Q: What does Boltzmann equation in r2SCAN give for Y$_2$GaN$_3$ in C2/c, no. 15?
A: The fraction of the phonon thermal conductivity carried by interband tunneling at room temperature (r2SCAN BTE) is 21.31 %, the anisotropy factor κ$_{lat}$(max)/κ$_{lat}$(min) at room temperature from the BTE with the r2SCAN meta-GGA is 1.42, the lowest principal lattice thermal conductivity at room temperature from the phonon Boltzmann equation with r2SCAN force constants is 2.18 W/(m K), the mean relative phonon linewidth at room temperature (r2SCAN) is 3.4 % and the lattice thermal conductivity (κ$_{xx}$ + κ$_{yy}$ + κ$_{zz}$)/3 at room temperature (r2SCAN, BTE) is 2.72 W/(m K).

Task: estimate the r²SCAN result for the (100) surface of pyrite FeS2 in Pa-3 (ending in S over Fe).
Answer: calculated band gap energy at the crystal face 0.77 eV

Q: What does r²SCAN give for Mg2FeIr5Si2 in P4/mbm?
A: The total magnetic moment per atom is 0.44 μB per atom.

Q: What does r2SCAN+U give for Na$_2$InMoF$_8$ in Cmmm, no. 65?
A: The energy above the convex hull is 18 meV per atom and the crystal density is 4.00 g/cm^3.

Q: What does r2SCAN+rVV10 give for TbTmH$_2$Br$_4$ in P$\bar{6}$m2, no. 187?
A: The E$_{form}$ is -1.76 eV per atom.

Task: estimate the r2SCAN+rVV10 with HSE06 band edges result for LaOCl/MoSeTe bilayer.
Answer: conduction band offset E$_c$(LaOCl) − E$_c$(MoSeTe) 1.22 eV

Q: What does r2SCAN+D3(BJ) give for 4H-SnS2 in P63mc?
A: The isotropic average of the lattice thermal conductivity tensor at room temperature is 10.93 W/(m K), the phonon thermal conductivity perpendicular to the c-axis at room temperature is 15.38 W/(m K), the κ$_L$,c(300 K) is 2.037 W/(m K) and the average lattice thermal conductivity of the isotopically pure crystal at room temperature is 11.18 W/(m K).
In experiments on SnS2 (P-3m1), the thermal conductivity is 3.45 W/(m K) (nanostructure, 16 nm, in the basal plane, 295 K, microfabricated thermoelectric measurement platform).

Task: estimate the SevenNet-0 (machine-learned potential) result for CoPb2 in I4/mcm.
Answer: elastic tensor component C$_{44}$ 16.47 GPa, Γ-point frequency of the computational cell's topmost phonon branch 144.3 cm^-1, Poisson's ratio (Voigt–Reuss–Hill average) 0.374, polycrystalline longitudinal elastic wave velocity v$_l$ 2.808 km s⁻¹, transverse sound velocity v$_t$ of the polycrystalline aggregate 1.258 km s⁻¹ and Debye temperature from elastic constants 152.1 K

Task: estimate the MACE-MPA-0+D3(BJ) (machine-learned potential) result for AsSI (arsenic sulfoiodide) in C2/m, no. 12 (lattice parameters set to SbSI values) (remark: without LO-TO splitting).
Answer: top zone-centre optical mode 360 cm^-1

Q: What does r2SCAN+rVV10 give for a (100) slab of AcS in Fm$\bar{3}$m, no. 225?
A: The electron work function is 1.81 eV.

Q: What does HSE06 + SOC give for electrons as charge carriers in CaPdBN in P4/nmm, no. 129?
A: The Seebeck coefficient S at room temperature and doping concentration 1e+18 cm⁻³ is -42 uV/K, the Seebeck coefficient S at room temperature and doping concentration 1e+19 cm⁻³ is -73 uV/K, the Seebeck coefficient S at room temperature and doping concentration 1e+20 cm⁻³ is -98 uV/K and the Seebeck coefficient S at room temperature and doping concentration 1e+21 cm⁻³ is -41 uV/K.

Task: estimate the r²SCAN result for Ti$_4$Re$_2$Co$_3$Be in P4/mmm, no. 123.
Answer: total magnetic moment per atom 0.00 μB per atom

Q: What does r2SCAN+rVV10 give for CaAgBi in P6$_3$/mmc, no. 194 (remark: has imaginary modes; may be too low, without LO-TO splitting)?
A: The highest lattice vibrational frequency is 207 cm^-1.

Q: What does r²SCAN give for BaMg$_2$V$_2$O$_8$ in I4$_1$/acd, no. 142 (at T = 300 K)?
A: The median mean free path of heat-carrying phonons is 19 nm, the median v$_g$ of heat-carrying phonons is 2.5 km s⁻¹ and the thermal-conductivity-weighted median phonon lifetime is 8.2 ps.

Q: What does r2SCAN with HSE06 band edges give for a vacant K site in KBOF$_2$ in P2$_1$/c, no. 14 (Wyckoff position 4e (0.1, 0.09, 0.43), at the chemical potential limit most favorable to the defect) (remark: further charges may be stable)?
A: The formation energy E$_f$ of the defect with charge 0 for a Fermi level at the top of the valence band is 1.35 eV and the formation energy E$_f$ of the defect with charge -1 for a Fermi level at the top of the valence band is 3.91 eV.

Q: What does BEEF-vdW give for LiScAu in Cmcm, no. 63?
A: The atomic volume is 18.9 Å³ per atom.

Q: What does r2SCAN+rVV10 give for RuSbAs in Pmn21?
A: The crystal density is 8.69 g/cm^3, the formation energy with respect to competing phases is 22 meV per atom and the E$_{coh}$ is 4.54 eV per atom.
Experiment gives RuSbAs (loellingite, Pnnm) a density of 8.45 g/cm³ (298 K).

Task: estimate the r²SCAN result for YbTe in Fm-3m.
Answer: E$_{form}$ -1.83 eV per atom

Task: estimate the LDA result for TiPdPb in F$\bar{4}$3m, no. 216.
Answer: electron effective mass m* 0.85 m_e

Task: estimate the r²SCAN result for a (101) slab of MnSi$_2$ (manganese disilicide) in P4/mmm, no. 123 (Si termination above Mn).
Answer: local magnetic moment of the topmost Mn atoms 1.50 μB

Q: What does AK13 give for ordered Sc$_{0.25}$Al$_{0.75}$N in R3m, no. 160 (-1.5% (11$\bar{2}$0) biaxial strain)?
A: The calculated bandgap is 4.09 eV.

Q: What does HSE06 give for FePt3Ni4 in Immm?
A: The calculated bandgap is 0.00 eV.

Task: estimate the r²SCAN result for ordered Hf$_{0.5}$Ti$_{0.5}$PdCuIn in P$\bar{4}$m2, no. 115.
Answer: average Bader volume of Hf 13.9 Å3, average Bader volume of Ti 10.8 Å3, average Bader volume of Pd 20.0 Å3, average Bader volume of Cu 15.2 Å3 and average Bader volume of In 17.5 Å3

Task: estimate the r2SCAN+rVV10 result for SnTe(100) covered by Al(100) (remark: this method failed a lab check: work of separation).
Answer: work of separation 0.784 J/m2